crystal & symmetry & case & theory & remark & result & experimental value \\
\hline
BaLaIr & R-3m & - & r2SCAN+rVV10 & - & states at the Fermi level 0.52 per eV per atom & - \\
Sn3CaCs4Cl12 & Im-3m & - & r2SCAN+rVV10 shifted to the HSE06 gap & - & direct absorption at 589 nm 0.00 per μm; efficiency of an ideal solar cell 0.5 μm thick by direct absorption 14.3 % & - \\
FeCo2Ge & P4/mmm & - & r²SCAN & - & magnetisation 1.47 T; spin polarisation at Fermi level 34 % & FeCo2Ge (Fm-3m): saturation moment per atom = 1.42 μB (polycrystal, saturation magnetisation at 5 K) \\
Sn6Ge5Si & P3m1 & - & GGA-PBEsol & - & volume 28 Å³/atom & - \\
CaPt2Au10 & Fmmm & - & r²SCAN & - & mean Bader basin volume (Ca) 13.9 Å³; mean Bader basin volume (Pt) 17.8 Å³; mean Bader basin volume (Au) 19.5 Å³ & - \\
Pt4FeY2Ge3 & P-4m2 & - & r²SCAN & - & states at the Fermi level 0.40 per eV per atom & - \\
FeMgTlCl5 & C2/c & - & r2SCAN+U+rVV10 & - & energy above hull 61 meV/atom; density 3.74 g/cm³; formation energy with spin-orbit coupling -1.492 eV/atom & - \\
Bi3AgS6 & P-1 & - & DFT-LDA & without LO-TO splitting & highest zone-center phonon 349 cm-1 & - \\
Zn6AgPt3 & P21/m & - & r²SCAN & - & resistivity times mean free path along worst axis 19.7 ×10⁻¹⁶ Ω m² & - \\
rock-salt lithium chloride & - & - & GGA-PBE & - & elastic constant C33 51.7 GPa; elastic constant C44 24.9 GPa; elastic constant C66 24.9 GPa & C44 = 24.9 GPa (300 K) \\
Au2Al2Bi & I4/mmm & - & r²SCAN & - & states at Fermi level with spin-orbit coupling 0.31 per eV per atom & - \\
InScTe3 & Cmc21 & - & rev-vdW-DF2 & - & magnetic moment 0.0 μB/atom & - \\
marcasite iron ditelluride & Pnnm & - & revPBE+D3 & - & magnetic moment 0.0 μB/atom & - \\
Ga12AgY4 & Im-3m & - & r²SCAN & - & states at the Fermi level per eV per atom of its element (Y 4d) 0.46; states at the Fermi level per eV per atom of its element (Ag 4d) 0.072; states at the Fermi level per eV per atom of its element (Ga 4s) 0.079; states at the Fermi level per eV per atom of its element (Ga 4p) 0.22 & - \\
Si2ON2 (disilicon dinitride oxide) & Cmc21 & - & r²SCAN & - & mean surface energy of the equilibrium shape 2.30 J/m² & - \\
Co2AlSi & P4/mmm & - & r²SCAN & - & shear modulus 120 GPa; Young's modulus 304 GPa; Poisson ratio 0.26; density 6.59 g/cm³; hydrostatic bulk modulus 213 GPa; universal anisotropy index 0.30 & - \\
Zn2MgN2 & P-3m1 & native zinc interstitial, in equilibrium with the phases into which the crystal would decompose & r2SCAN with HSE06 band edges & further charges may be stable & formation energy with Fermi level at valence band top (charge +2) 0.89 eV; formation energy with Fermi level at valence band top (charge +1) 2.33 eV; formation energy with Fermi level at valence band top (charge 0) 3.77 eV & - \\
GaRhFeTi & F-43m & - & r²SCAN & - & plasma frequency 0.49 eV; rms Fermi velocity 1.95 ×10⁵ m/s; resistivity times mean free path 485 ×10⁻¹⁶ Ω m² & - \\
AlCaGeF & P4/nmm & - & r2SCAN+SOC & - & valence spin splitting 0.00 meV; valence spin splitting coefficient α 0.00 eV Å; conduction spin splitting 0.00 meV; conduction spin splitting coefficient α 0.00 eV Å & - \\
C5H7ClNO4PZn & P21/c & - & r2SCAN+rVV10 & - & mean Bader basin volume (N) 13.4 Å³; mean Bader basin volume (H) 4.7 Å³; mean Bader basin volume (Zn) 11.0 Å³; mean Bader basin volume (C) 10.6 Å³; mean Bader basin volume (P) 2.8 Å³; mean Bader basin volume (O) 16.7 Å³ & - \\
Al4Pd2Y5 & Pbam & - & r²SCAN & - & absorption of a small sphere in water (400 to 700 nm) 16 μm²/μm³; absorption of a small sphere in water (700 to 1350 nm) 5.5 μm²/μm³ & - \\
a-Mo67Si33 & - & - & r²SCAN & a learned potential made the glass; some cells are partly ordered & density 8.20 g/cm³ & - \\
GaHfSc2 & P4/mmm & - & HSE & - & calculated band gap 0.0 eV & - \\
Sn2FeY2 & C2/m & - & r²SCAN & - & elastic constant (C44) 44.2 GPa; elastic constant (C55) 36.6 GPa; elastic constant (C66) 47.8 GPa; elastic constant (C15) 0.5 GPa; elastic constant (C25) 2.0 GPa; elastic constant (C35) 3.5 GPa & - \\